First-principles data

With r2SCAN, we obtain for B2 EuS a net magnetic moment μ of 3.50 Bohr magnetons per atom. Measurements on EuS (Fm-3m) find a saturation moment per atom of 3.4 μB (powder, saturation magnetization extrapolated to 0 K).